| Formula | Symmetry | System | Method | Remark | Result | expt. |
|---|---|---|---|---|---|---|
| Be5Te3Se2 | I-4m2 | Te vacancy, site 4f at 0 0.5 0.64 | r²SCAN with HSE06 band edges | - | zero phonon line (electron capture at charge +1) 1.38 eV; relaxation energy (electron capture at charge +1) 0.58 eV; mean phonon energy (electron capture at charge +1) 27 meV; lower bound on the Huang Rhys factor (electron capture at charge +1) 21.0; classical barrier to nonradiative capture (electron capture at charge +1) 0.28 eV; emission peak if radiative (electron capture at charge +1) 0.80 eV | - |
| C19H14O4 | P-1, no. 2 | - | DFT-HSE06 | - | calculated least direct gap 3.74 eV; calculated band gap with spin-orbit coupling 3.70 eV | - |
| Ca2SnO4 | Pbam, no. 55 | vacancy on the O sublattice (V_O), at (x, y, z) = (0.23, 0.05, 0), Wyckoff 4g | DD-RSH-CAM | further charges may be stable | zero phonon line (hole capture at charge +1) 3.92 eV; relaxation energy (hole capture at charge +1) 1.20 eV; mean phonon energy (hole capture at charge +1) 50 meV; lower bound on the Huang Rhys factor (hole capture at charge +1) 23.8; classical barrier to nonradiative capture (hole capture at charge +1) 1.55 eV; emission peak if radiative (hole capture at charge +1) 2.72 eV | - |
| ordered Mg0.25Zn0.75Se0.25Te0.75 | Cm, no. 8 | - | DFT-r2SCAN | - | hole mass (harmonic mean over directions) 0.329 m_e | - |
| As2TeSe2 | C2/m, no. 12 | (201) surface, Se-terminated, with Se and AsTe beneath, from the bulk band edges | r²SCAN+rVV10 | - | surface ionization energy 5.2 eV | - |
| V4Rh4Ir5 | I4/m, no. 87 | - | DFT-r2SCAN | - | nearest neighbours (V–Rh) 2.57 Å; nearest neighbours (V–Ir) 2.63 Å | - |
| CsGeTaSe5 | P-1 | - | r²SCAN+rVV10 | - | energy above hull 0.0 meV/atom; cohesive energy 4.19 eV/atom; density 5.61 g/cm³; formation energy with spin-orbit coupling -0.857 eV/atom | - |
| TiWTaC3 | P3m1, no. 156 | - | N12 | - | density of states within about 0.2 eV of the Fermi level 0.352 states/eV per atom | - |
| double perovskite Ba2CoWO6 | - | - | DFT-PBEsol | - | elastic constant C44 85.66 GPa; largest spin moment on one atom 2.587 μB; Poisson's ratio (Hill average) 0.314; longitudinal speed of sound in a polycrystal 5.440 km/s; transverse speed of sound in a polycrystal 2.833 km/s; elastic Debye temperature 402.4 K | ordered moment 2 μB (cubic double perovskite, rock-salt ordered, powder, for Co, 2 K, neutron diffraction) |
| Li2CuAs | P6_3/mmc, no. 194 | - | DFT-r2SCAN | - | reflectance (450 nm) 39 %; reflectance (550 nm) 33 %; reflectance (633 nm) 32 %; reflectance (650 nm) 32 % | - |
| Y2PoTe | P4/mmm, no. 123 | - | DFT-r2SCAN | - | volume 31 Å³/atom | - |
| PbPaUS6 | P-31c, no. 163 | - | r²SCAN+rVV10 | - | formation energy -1.4 eV/atom | - |
| NbW4V5 | P4/mmm | on the lattice of NbW4Mo5 | PET-OMat-S (machine-learned potential) | - | shear modulus (Hill average) 32.16 GPa; Young's modulus (Hill average) 90.76 GPa; elastic constant C11 245.9 GPa; elastic constant C12 137.4 GPa; elastic constant C13 131.3 GPa; elastic constant C33 241.7 GPa | - |
| RbBaHgSb | P4/nmm | - | DFT-r2SCAN | - | density 5.76 g/cm³; energy above competing phases 5 meV/atom; cohesive energy 2.25 eV/atom | - |
| Mg3Pt2Zn2 | C2/m, no. 12 | - | DFT-r2SCAN | - | volume 16 Å³/atom | - |
| Ca2Au8Zn3Ga | C222, no. 21 | - | DFT-r2SCAN | - | permittivity at 633 nm (ε1) -17; permittivity at 633 nm (ε2) 20 | - |
| CuNb3O8 | P2_1/c, no. 14 | (10-1) surface, terminated by 4 O, with Nb beneath, from the bulk band edges | DFT-r2SCAN | - | surface electron affinity 4.7 eV | - |
| RhPdCuGa | F-43m, no. 216 | - | DFT-r2SCAN | - | shear modulus 75.7 GPa; Young's modulus 201 GPa; Poisson ratio 0.33; density 10.7 g/cm³; hydrostatic bulk modulus 197 GPa; universal anisotropy index 0.66 | - |
| MgFe4(PO4)4 | P-1, no. 2 | - | r²SCAN+U shifted to the HSE06 gap | - | refractive index at 589 nm (at 5° from b) 1.68; refractive index at 589 nm (perpendicular to the ab plane) 1.75; refractive index at 589 nm (nearly perpendicular to the bc plane) 1.77 | - |
| BiInS3 | Ama2 | - | DFT-HSE06 | - | calculated least direct gap 2.11 eV; calculated band gap with spin-orbit coupling 1.78 eV; calculated least direct gap with spin-orbit coupling 2.02 eV | BiInS3 (Pnma): band gap 1.3 eV (film, 500 nm, optical absorption) |
| KO2 | Immm, no. 71 | - | DFT-r2SCAN | - | calculated least direct gap 0.48 eV | - |
| Li2TlLaBr6 | R3, no. 146 | - | r²SCAN shifted to the HSE06 gap+SOC | - | refractive index at 589 nm (across c) 1.96; refractive index at 589 nm (along c) 1.92 | - |
| K3Na2AlF9 | P-3m1, no. 164 | - | DFT-r2SCAN | - | Curie temperature 127 K; mean field temperature 323 K; Curie Weiss temperature 323 K; magnon bandwidth 847 meV | - |
| Rb3MnF7 | P4/mbm | - | r²SCAN+SOC | - | orbital moments (spins along a, Mn) -0.017 μB | - |